Computed values

When In$_5$As$_4$Sb (R3m) is calculated with PET-OMAD-S (machine-learned potential), the lowest zone-center optical phonon frequency (negative if imaginary) is 27.50 1/cm.
We ran r²SCAN on YNbB$_4$ (P6/mmm) and found that its calculated E$_g$ is 0.00 eV.
We ran HSE06 on Ni2Pd7 (Fmmm) and found that its average volume per atom is 14.4 Å3/atom.
When NpO (neptunium monoxide) (Fm-3m) is calculated with SevenNet-l3i5 (machine-learned potential), the speed of sound (longitudinal, polycrystalline) is 4.572 km s⁻¹, the S-wave velocity of the polycrystalline material is 2.596 km s⁻¹ and the elastic Debye temperature θ$_D$ is 353.7 K.
When S and Se on each other's sites in Cd2SeS (I-42d) (charge: 0) is calculated with r²SCAN+rVV10, the E$_f$ (close antisite pair) is 0.02 eV.
We ran HSE06 on La$_2$MgRhO$_6$ (P-1) and found that its maximum absolute local magnetic moment on Rh (atomic-sphere integration) is 0.58 Bohr magnetons.
When substitutional Ge on the In site at the TiN(001)/InP(001) interface (1.43×10¹⁴ per cm²) is calculated with r²SCAN (remark: a nearly equal site gives another shift; an idealized interface; this method failed its lab check on Si and Ge), the impurity segregation energy (interface minus bulk InP) is -0.42 eV.
When InAl2As2Sb (Imm2) is calculated with HSE06, the maximum phonon frequency at Γ (simulation cell) is 359.4 1/cm.
When N3SO2F (Cc) is calculated with r²SCAN + SOC, the spin splitting ΔE$_{VB}$ is 0.00 meV and the spin splitting Δ$_{CB}$ is 0.00 meV.
When Rb(H$_2$SeO$_3$)(HSeO$_3$) (P2$_1$2$_1$2$_1$) is calculated with r²SCAN0, the calculated E$_g$ is 6.77 eV. As measured, it has an optical gap of 4.84 eV (single crystal, 293 K, optical absorption edge).
We ran r²SCAN on Sc3Ru (Immm) and found that its (ρλ)_max (worst transport axis) is 21.7 ×10⁻¹⁶ Ω m².
When BaMgB2O5 (P21/c) is calculated with r²SCAN, the Pugh ratio (K/G) is 2.45, the longitudinal acoustic velocity is 5.37 km s⁻¹, the transverse acoustic velocity is 2.76 km s⁻¹, the average speed of sound is 3.09 km s⁻¹, the Debye temperature (Θ$_D$) is 398 K and the minimal lattice thermal conductivity (k$_{min}$) is 1.1 W m⁻¹ K⁻¹.
When NaTbSe2 (R-3m) is calculated with r²SCAN+rVV10, the shortest Tb–Se distance is 2.87 Å and the shortest Na–Se distance is 3.00 Å.
When UCr$_2$Al$_{20}$(100) (Fd-3m) (terminated by 4 Al, with Al beneath) is calculated with r²SCAN, the electron work function is 4.36 eV.
We ran r²SCAN on Nb$_{14}$RhPt (Cmmm) and found that its absorption cross section per particle volume (C$_{abs}$/V) for a small sphere immersed in water, 400 to 700 nm is 13 μm²/μm³ and its absorption cross section per particle volume (C$_{abs}$/V) for a small sphere immersed in water, 700 to 1350 nm is 2.9 μm²/μm³.
We ran r²SCAN+rVV10 on Ba$_2$CuAg$_3$Sb$_4$ (P-4m2) and found that its Ba 5d contribution to N(E$_F$) in states per eV per Ba atom is 0.23, its Cu 3d contribution to N(E$_F$) in states per eV per Cu atom is 0.17, its Ag 4d contribution to N(E$_F$) in states per eV per Ag atom is 0.089, its Sb 5s contribution to N(E$_F$) in states per eV per Sb atom is 0.031 and its Sb 5p contribution to N(E$_F$) in states per eV per Sb atom is 0.51.
We ran r²SCAN+D3(BJ)-ATM on C$_6$Br$_6$ (P2$_1$/c) and found that its average volume per atom is 22.0 Å3/atom.
We ran LDA on YPt9Ga2 (P4/mmm) and found that its electronic DOS in a window of about ±0.4 eV centered on the Fermi energy is 0.573 states/eV per atom.
We ran r²SCAN on YInF$_6$ (Fm-3m) and found that its energy above the ground-state hull is 53 meV/atom, its E$_{coh}$ per atom is 5.07 eV/atom and its volumetric mass density is 3.45 g/cm^3.
We ran r²SCAN on Ag2Zn(SCN)4 (C2/c) and found that its hole effective mass at 19 degrees from the crystallographic c direction is 5.4 m_e, its hole effective mass at 19 degrees from the direction perpendicular to the bc plane is 5.8 m_e and its hole effective mass along b is 16 m_e.
We ran r²SCAN+rVV10 on C$_{18}$H$_{12}$F$_4$ (P-1) and found that its energy above the ground-state hull is 247 meV/atom, its E$_{coh}$ per atom is 5.23 eV/atom and its volumetric mass density is 1.54 g/cm^3.
When Ni$_5$Ir (Cmmm) is calculated with r²SCAN, the magnetization M is 0.79 μB/atom.
We ran r²SCAN+rVV10 on the ZnTe (111)B/hexagonal CdSe (0001)A interface and found that its separation work is 1.12 J/m², its shortest distance across the interface is 2.50 Å and its interface dipole is 0.709 eV.
When ferroelectric LN (R3c) is calculated with HISS, the average volume per atom is 10.4 Å3/atom. Measurements on it find a volume of 10.62 Å³/atom (293 K, diffraction).
When Fe$_2$CoMn$_3$ (P2/m) is calculated with HSE12s, the electronic DOS in a window of about ±0.4 eV centered on the Fermi energy is 0.321 states/eV per atom and the largest local magnetic moment (spin contribution) is 3.887 Bohr magnetons.
When Sr 3d core-level photoemission in SrNiO$_3$ (strontium nickelate) (P6$_3$mc) (reference: strontium, in space group 225) is calculated with r²SCAN, the VBM-referenced binding energy (BE) is 131.62 eV, the ΔBE is -2.58 eV, the ΔBE (initial-state contribution) is -4.18 eV and the relaxation contribution to the binding energy shift is 1.60 eV.
We ran r²SCAN + SOC on holes in BiGaCl4 (C2/c) and found that its maximum PF/τ at 300 K is 6.6 ×10¹⁰ W/(m K² s), its maximum PF/τ at 600 K is 7.1 ×10¹⁰ W/(m K² s) and its maximum PF/τ at 900 K is 5.7 ×10¹⁰ W/(m K² s).
We ran r²SCAN+rVV10 with HSE06 band edges on Pm-3m YbPd(110) on P-3m1 La2O2Se(01-11) (remark: this method failed a lab check: a barrier's change between two metals on one substrate) and found that its Schottky barrier Φ$_n$ is 0.60 eV and its Schottky barrier Φ$_p$ is 2.67 eV.
When Ca$_2$RhIr$_3$Sb$_4$ (P-4m2) is calculated with r²SCAN (remark: metallic, and in good metals electrons carry most of the heat), the Pugh ratio (K/G) is 4.56, the longitudinal acoustic velocity is 4.02 km s⁻¹, the transverse acoustic velocity is 1.66 km s⁻¹, the average speed of sound is 1.88 km s⁻¹, the Debye temperature (Θ$_D$) is 201 K and the minimal lattice thermal conductivity (k$_{min}$) is 0.53 W m⁻¹ K⁻¹.
When SrC$_4$O$_4$·3H$_2$O (P-1) is calculated with r²SCAN+rVV10, the energy above the ground-state hull is 165 meV/atom, the E$_{coh}$ per atom is 4.89 eV/atom and the volumetric mass density is 2.41 g/cm^3.
When CdZn$_2$SeTe$_2$ (P2) (+2.4% uniaxial strain along [010], other dimensions held) is calculated with Stillinger-Weber (force field) (remark: doubtful: it relaxed to a cell whose proportions differ from the given one's by over 8%), the strain-induced change in total energy is 5.516 meV/atom and the stress along the uniaxial loading direction (positive for tension) is 2.717 GPa.
We ran PET-OMat-S (machine-learned potential) on Sc$_2$MoGa$_5$ (I4mm) and found that its average volume per atom is 17.1 Å3/atom.